compound	symmetry	case	theory	remark	V/N [A^3/atom]	experiment
ordered Rb2K0.5Na0.5Bi	No. 187	-	r2SCAN+rVV10	-	45	-
ordered Mg0.75Cd0.25S0.75Se0.25	No. 8	-	PET-MAD-S 1.6 (machine-learned potential)	-	24	-
CrMn5N2	No. 65	-	r2SCAN meta-GGA	-	12	-
LaYPtRh	No. 38	-	r2SCAN meta-GGA	-	23	-
Rb2NiBr5	No. 107	-	GGA-PBEsol	-	33	-
Ti3MoRu3Co	No. 99	-	MACE-MPA-0 (machine-learned potential)	-	14	-
YPt2Al4	Pnma	-	r2SCAN meta-GGA	-	17	-
CuNiO2	No. 12	-	r2SCAN+U	-	10	-
TiRuRhIn	No. 216	-	r2SCAN meta-GGA	-	15	-
CuNi3O4	No. 140	-	r2SCANh	-	9	-
WRuB4	No. 187	-	r2SCAN meta-GGA	-	9	-
LaPd3Al2	No. 191	-	r2SCAN meta-GGA	-	18	-
LaYO3	No. 164	at p = 5 GPa	PET-OMat-S (machine-learned potential)	-	15	-
V7Fe	No. 139	-	HSE06 hybrid DFT	-	13	-
Tb4N2Te3	Pnna	-	r2SCAN+rVV10	-	26	-
Mg5Rh2	No. 194	-	r2SCAN meta-GGA	-	18	volume 18.09 Å³/atom (diffraction)
Ta2NiS5	Cmcm	-	r2SCAN+D4	-	20	-
Bi4InSe7	No. 164	-	r2SCAN+rVV10	-	28	-
Sr2YAlO5	No. 14	-	r2SCAN+rVV10	-	14	-
face-centered cubic Ag	-	(111) plane strained biaxially by -0.75%	LAK	doubtful: the k-mesh, or the interpolation on it, may be too coarse	19	unstrained Ag (Fm-3m): volume 17.05 Å³/atom (293 K, diffraction)
KrF2	No. 139	at p = 4 GPa	r2SCAN+D3(BJ)	-	15	-
ZrCrCo	No. 38	-	r2SCAN meta-GGA	-	15	-
θ-Al2O3	-	(001) plane strained biaxially by -1%	PET-MAD-S 1.6 (machine-learned potential)	-	9	unstrained Al2O3 (C2/m): volume 9.37 Å³/atom (diffraction)
InSnSb	No. 216	-	r2SCAN meta-GGA	-	32	-
La2BiAsO6	No. 36	-	r2SCAN meta-GGA	-	17	-
BeFe2Br8	No. 1	-	r2SCAN+U+rVV10	-	30	-
Zr5Zn4	No. 229	-	r2SCAN meta-GGA	-	19	-
Sc2ZnGeO6	No. 146	-	r2SCAN meta-GGA	-	11	-
LiAgMn2Br6	R3	-	r2SCAN+U+rVV10	-	25	-
GaY2N3	Amm2	-	GGA-PBEsol	-	15	-
SrTl2O2	No. 166	-	rev-vdW-DF2	doubtful: it relaxed to a cell whose proportions differ from the given one's by over 8%	21	-
chalcopyrite CdSnAs2	No. 122	-	r2SCAN+rVV10	-	28	-